Calculated properties

Task: estimate the DFT-PBEsol result for Ca2BiTaO6 (calcium bismuth tantalum oxide) (Fm-3m).
Answer: atomic volume 15.0 Å³ per atom

Q: What does r2SCAN+rVV10 give for Rb2LiAmBr6 (Fm-3m)?
A: The atomic volume is 33.1 Å³ per atom.

Task: estimate the DFT-PBEsol result for In3GaP2Sb2 (Amm2).
Answer: atomic volume 28.4 Å³ per atom

Task: estimate the DFT-PBEsol result for CdPb2HgS3Se (Pm).
Answer: atomic volume 29.5 Å³ per atom

Q: What does MACE-MPA-0 (machine-learned potential) give for Ti2TaWMo2Co2 (Pmm2) (superlattice with a 1 + 1 repeat)?
A: The atomic volume is 15.0 Å³ per atom.

Task: estimate the DFT (LDA) result for stannite Cu2HgSiTe4.
Answer: atomic volume 26.8 Å³ per atom

Task: estimate the DFT-PBEsol result for AcFeO6Br (P312) (remark: doubtful).
Answer: atomic volume 13.3 Å³ per atom

Q: What does DFT-PBEsol give for NbCoSi (niobium cobalt silicide) (F-43m)?
A: The atomic volume is 14.4 Å³ per atom.

Q: What does DFT-PBEsol give for Ti3SiB (Cmcm) (external pressure of 2 GPa) (remark: doubtful: it relaxed to a cell whose proportions differ from the given one's by over 8%)?
A: The atomic volume is 13.6 Å³ per atom.

Task: estimate the r2SCAN+SOC result for Pd7Cu2 (C2/m).
Answer: atomic volume 14.2 Å³ per atom

Q: What does MACE-MPA-0 (machine-learned potential) give for Hg4MgSe4Te (Imm2)?
A: The atomic volume is 31.7 Å³ per atom.

Task: estimate the DFT-HSE06 result for BaAl2Te4 (barium aluminum telluride) (Cccm).
Answer: atomic volume 36.0 Å³ per atom
As measured, BaAl2Te4 (P4/nbm) has a volume of 34.77 Å³/atom (diffraction).

Q: What does DFT-PBEsol give for Ti6Ga2O (titanium gallium oxide) (Fm-3m)?
A: The atomic volume is 14.4 Å³ per atom.

Task: estimate the SCAN result for Mo2SnC (molybdenum tin carbide) (P-6m2).
Answer: atomic volume 14.4 Å³ per atom

Task: estimate the DFT-r2SCAN result for the V-Ni-Pt compound V2Ni3Pt (Pmm2).
Answer: atomic volume 12.0 Å³ per atom

Q: What does DFT-r2SCAN give for Tc2ZnSi3 (technetium zinc silicide) (P4mm)?
A: The atomic volume is 13.0 Å³ per atom.

Q: What does DFT-HSE06 give for RbKNaSb (rubidium potassium sodium antimonide) (P63mc)?
A: The atomic volume is 39.9 Å³ per atom.

Q: What does vdW-DF-cx give for lanthanum(III) phosphate (I41/a)?
A: The atomic volume is 12.3 Å³ per atom.
Measurements on LaPO4 (P21/c) find a volume of 12.79 Å³/atom (diffraction).

Task: estimate the HSE06+D3(BJ) result for ZnSb2Te (R3m).
Answer: atomic volume 29.3 Å³ per atom

Q: What does DFT-r2SCAN give for YRu2Zn2B (yttrium ruthenium zinc boride) (P4/mmm)?
A: The atomic volume is 15.4 Å³ per atom.

Task: estimate the DFT-r2SCAN result for the Mg-Co-Ga compound Mg2Co3Ga (P63/mmc).
Answer: atomic volume 13.9 Å³ per atom

Task: estimate the DFT-HSE06 result for the Ti-Pd-Pt-Au compound TiPdPtAu (I-4m2).
Answer: atomic volume 15.4 Å³ per atom

Task: estimate the DFT-r2SCAN result for the Ce-Ni-Sn compound CeNiSn (Pnma).
Answer: atomic volume 21.6 Å³ per atom
Measurements on it find a volume of 21.77 Å³/atom (diffraction).

Q: What does DFT-r2SCAN give for Sc2NiSi2 (P4/mbm)?
A: The atomic volume is 15.9 Å³ per atom.